When Zn2SiS4 [No. 122] is calculated with HSE06, the formation energy from the elements is -0.74 eV/atom.

We ran r²SCAN on La2Cu2Au3 [No. 63] and found that its formation energy from the elements is -0.60 eV/atom.

When KNiCl3 [No. 194] is calculated with r2SCAN+U, the formation energy from the elements is -1.53 eV/atom.

When Ta2O5 [No. 119] is calculated with r²SCAN, the formation energy from the elements is -3.03 eV/atom. When Ta2O5 (phase not stated) is measured, the formation enthalpy is -2050 kJ/mol (298 K).

When Rh2Pt8Ag [No. 12] is calculated with r²SCAN, the formation energy from the elements is 0.00 eV/atom.

When Mn3FeNi2Ge2 [No. 69] is calculated with PBEsol, the formation energy from the elements is -0.16 eV/atom.

When LiBa4Sb3O12 [No. 229] is calculated with r²SCAN, the formation energy from the elements is -2.38 eV/atom.

We ran HSE06 on CO2 [Pa-3] (remark: doubtful: it includes the strain energy of another functional's geometry) and found that its formation energy from the elements is -1.33 eV/atom.

We ran r2SCAN+rVV10 on V3WC4 [No. 123] (remark: doubtful: it includes the strain energy of another functional's geometry) and found that its formation energy from the elements is -0.39 eV/atom.

We ran r2SCAN+U+rVV10 on VBrCl3 [P21/m] and found that its formation energy from the elements is -1.10 eV/atom.

We ran r2SCAN+rVV10 on SrZn2Sb2 [No. 38] and found that its formation energy from the elements is -0.53 eV/atom.

We ran HSE06 on Ti2PoO6 [No. 5] and found that its formation energy from the elements is -2.44 eV/atom.

When Ba3Zn4Ga4 [No. 71] is calculated with r²SCAN, the formation energy from the elements is -0.37 eV/atom.

We ran r2SCANh on Ca7PbPd8Te8O48 [No. 147] and found that its formation energy from the elements is -1.43 eV/atom.

When CsRbGa3 [No. 139] is calculated with r²SCAN, the formation energy from the elements is -0.21 eV/atom.

When HfFe8Si4 [No. 71] is calculated with r²SCAN, the formation energy from the elements is -0.26 eV/atom.

When C11H14O3S2 [No. 4] is calculated with r2SCAN+rVV10, the formation energy from the elements is -0.24 eV/atom.

We ran r²SCAN on SrCa2O3 [No. 164] and found that its formation energy from the elements is -3.11 eV/atom.

We ran r²SCAN on B2 ZrCo (no spin) and found that its formation energy from the elements is -0.12 eV/atom. Experimentally, ZrCo (Pm-3m) has a formation enthalpy of -71.6 kJ/mol, or -0.371 eV/atom (298 K, direct synthesis calorimetry).

We ran PBEsol+D3 on LaAgGe2Al [I-4m2] and found that its formation energy from the elements is -0.54 eV/atom.

We ran r²SCAN on LiSbTe2 [No. 166] and found that its formation energy from the elements is -0.51 eV/atom.

When MnNi4Be2Ga [No. 129] is calculated with r²SCAN, the formation energy from the elements is -0.41 eV/atom.

When HgIn2Te2 [No. 11] is calculated with r2SCAN+rVV10, the formation energy from the elements is -0.27 eV/atom.

We ran r²SCAN on Sc2CoRu [No. 225] and found that its formation energy from the elements is -0.43 eV/atom.